First-principles data

Within HSE06+D3, As3SbSe2Te4 (Cm, #8) (remark: doubtful: the cell's symmetry or starting geometry may have kept it from a lower structure) is found to have a lattice constant a of 6.999 Å, a b of 4.029 Å, a lattice parameter c of 19.27 Å and an average distance between As and its 6 nearest neighbours of 2.860 Å.
Within DFT-r2SCAN, a Rh_Co center (next to 11 Co and 1 Cr) in CrCo8 (I4/mmm, #139) (1 of 24 replaced) (remark: doubtful) is found to have a lattice constant a of 7.539 Å, a lattice parameter c of 3.542 Å, an average distance from the dopant site to its 12 nearest neighbors of 2.530 Å and a change in average atomic volume of 1.350 %.
Within DFT-r2SCAN, Hg4Zn3Te7 (R3m, #160) (ordered R3m structure with 29% unlike-atom pairs) is found to have a lattice constant a of 4.505 Å, a lattice parameter c of 77.62 Å, a density of 6.909 g/cm^3 and a nearest-neighbor distance averaged over all atoms of 2.728 Å.
Ti2NbSi2 (P4/mbm, #127) (uniaxially strained by -1.5% along [110]) was studied in DFT-r2SCAN, where its lattice constant a equals 6.661 Å, its lattice parameter c equals 3.437 Å, its density equals 5.332 g/cm^3, its nearest-neighbor distance averaged over all atoms equals 2.494 Å, its smallest first-neighbour distance of niobium equals 2.617 Å and its distance from Nb to its farthest first-shell neighbor equals 2.643 Å.
Within DFT-r2SCAN, HfZrCu2Ga2 (P-6m2, #187) (uniaxially strained by +0.5% along [0001]) is found to have a lattice constant a of 4.184 Å, a lattice parameter c of 12.87 Å, a density of 9.127 g/cm^3, a nearest-neighbor distance averaged over all atoms of 2.567 Å, a smallest first-neighbour distance of copper of 2.416 Å and a distance from Cu to its farthest first-shell neighbor of 2.420 Å.
Within DFT-r2SCAN, Pd5Ni4 (Immm, #71) (spin-paired calculation) is found to have a lattice constant a of 2.730 Å, a b of 8.197 Å, a lattice parameter c of 10.50 Å, a density of 10.84 g/cm^3 and a nearest-neighbor distance averaged over all atoms of 2.544 Å.
Within DFT-r2SCAN, Cu2GeTe3 (Imm2, #44) (+1% (010) biaxial strain) is found to have a lattice constant a of 4.331 Å, a b of 12.57 Å, a lattice parameter c of 5.991 Å, a density of 5.933 g/cm^3, a nearest-neighbor distance averaged over all atoms of 2.580 Å and a smallest first-neighbour distance of copper of 2.570 Å. As measured, Cu2GeTe3 (Imm2) has a = 4.212 Å (X-ray powder diffraction, on the paper's own axes). As measured, unstrained Cu2GeTe3 (phase not stated) has a density of 5.92 g/cm³.
Within DFT-r2SCAN, Cd4HgS3Te2 (R3m, #160) is found to have a lattice constant a of 4.352 Å, a lattice parameter c of 53.41 Å, a density of 5.696 g/cm^3, a nearest-neighbor distance averaged over all atoms of 2.626 Å, a smallest first-neighbour distance of sulfur of 2.533 Å and a distance from S to its farthest first-shell neighbor of 2.617 Å.
Co5GaC2 (Immm, #71) was studied in DFT-PBEsol, where its lattice constant a equals 2.820 Å, its b equals 4.952 Å, its lattice parameter c equals 10.70 Å, its density equals 8.635 g/cm^3, its nearest-neighbor distance averaged over all atoms equals 2.008 Å and its smallest first-neighbour distance of carbon equals 1.907 Å.
Within PBE+U, rock salt TmTe (valence configuration includes 4f) is found to have a lattice constant a of 6.408 Å. When it is measured, a = 6.353 Å.
Within DFT-r2SCAN, HfCuSi2 (P4/nmm, #129) is found to have a lattice constant a of 3.663 Å, a lattice parameter c of 8.976 Å, a density of 8.224 g/cm^3 and a nearest-neighbor distance averaged over all atoms of 2.523 Å. In experiments on HfCuSi2 (P4/nmm), a = 3.732, c = 8.99 Å (AsCuSiZr type, X-ray diffraction).
Within DFT-r2SCAN, Ni2Cu7Sn3 (P3m1, #156) (under an applied pressure of 10 GPa) is found to have a lattice constant a of 4.167 Å, a lattice parameter c of 10.27 Å, a density of 9.877 g/cm^3, a nearest-neighbor distance averaged over all atoms of 2.530 Å, a smallest first-neighbour distance of tin of 2.513 Å and a distance from Sn to its farthest first-shell neighbor of 3.020 Å.
Within DFT-r2SCAN, a Bi_Sn center in Pt2Sn3 (R-3c, #167) (1 of 18 replaced) is found to have a lattice constant a of 6.851 Å, a lattice parameter c of 17.05 Å, an average distance from the dopant site to its 4 nearest neighbors of 2.795 Å and a change in average atomic volume of 0.651 %.
Within DFT-PBEsol, Rh substituting for Ti in baddeleyite-type TiO2 (P21/c) (1 in 8) is found to have a lattice constant a of 4.810 Å, a b of 4.817 Å, a lattice parameter c of 5.070 Å, an average distance from the dopant site to its 7 nearest neighbors of 2.084 Å and a change in average atomic volume of 1.534 %.
Rb substituting for Ba (site 2 of 2) in Ba3Zr2TiO9 (P-3m1) (1 in 9) was studied in DFT-PBEsol, where its lattice constant a equals 5.811 Å, its lattice parameter c equals 7.115 Å, its average distance from the dopant site to its 12 nearest neighbors equals 2.965 Å and its change in average atomic volume equals 0.098 %.
Within DFT-HSE06, AlB2P2As (Imm2, #44) is found to have a lattice constant a of 3.413 Å, a b of 3.437 Å, a lattice parameter c of 15.22 Å, a density of 3.450 g/cm^3, a nearest-neighbor distance averaged over all atoms of 2.079 Å and a smallest first-neighbour distance of boron of 2.021 Å.
CrB-type NbB (Cmcm) (-2% uniaxial strain along [100]) was studied in DFT-r2SCAN, where its lattice constant a equals 3.230 Å, its b equals 8.779 Å, its lattice parameter c equals 3.183 Å, its density equals 7.631 g/cm^3, its nearest-neighbor distance averaged over all atoms equals 2.142 Å and its smallest first-neighbour distance of niobium equals 2.393 Å. Experimentally, NbB (Cmcm) has a = 3.296, b = 8.722, c = 3.165 Å (polycrystal, 295 K, powder X-ray diffraction, on the paper's own axes). Experimentally, unstrained NbB (Bf, orthorhombic, Cmcm) has a density of 7.6 g/cm³.
Within DFT-r2SCAN, Sc4C2Bi (R-3m) is found to have a lattice constant a of 3.397 Å and a lattice parameter c of 39.03 Å.
Within r2SCAN+rVV10, SnPtS3Se (Cm, #8) is found to have a lattice constant a of 13.20 Å, a b of 3.635 Å, a lattice parameter c of 6.290 Å, a density of 6.077 g/cm^3, a nearest-neighbor distance averaged over all atoms of 2.451 Å and a conventional-cell β of 117.7 degrees.
Ag4CuIn3 (P3m1) was studied in DFT-r2SCAN, where its lattice constant a equals 3.097 Å, its lattice parameter c equals 18.25 Å, its density equals 9.194 g/cm^3, its nearest-neighbor distance averaged over all atoms equals 2.844 Å and its shortest interatomic contact equals 2.671 Å.
Within DFT-r2SCAN, a Pb_Ga center in Ga2Si2O7 (C2/m, #12) (1 of 8 replaced) is found to have a lattice constant a of 6.391 Å, a b of 8.163 Å, a lattice parameter c of 4.647 Å, an average distance from the dopant site to its 6 nearest neighbors of 2.396 Å and a change in average atomic volume of 2.659 %.
scheelite-type BaWO4 was studied in revPBE, where its lattice constant a equals 5.751 Å and its lattice parameter c equals 13.098 Å. In experiments on BaWO4 (I41/a), a = 5.629, c = 12.728 Å (polycrystal, 97% dense, X-ray diffraction at room temperature).
Within DFT-r2SCAN, La3As2S (Immm, #71) is found to have a lattice constant a of 4.319 Å, a b of 6.101 Å, a lattice parameter c of 12.92 Å, a density of 5.838 g/cm^3 and a nearest-neighbor distance averaged over all atoms of 3.048 Å.
Ba2Sr2Zn (Fmmm) was studied in DFT-r2SCAN, where its lattice constant a equals 5.933 Å, its b equals 5.935 Å, its lattice parameter c equals 27.68 Å, its density equals 3.512 g/cm^3, its nearest-neighbor distance averaged over all atoms equals 3.791 Å and its average distance between Ba and its 13 nearest neighbours equals 4.064 Å.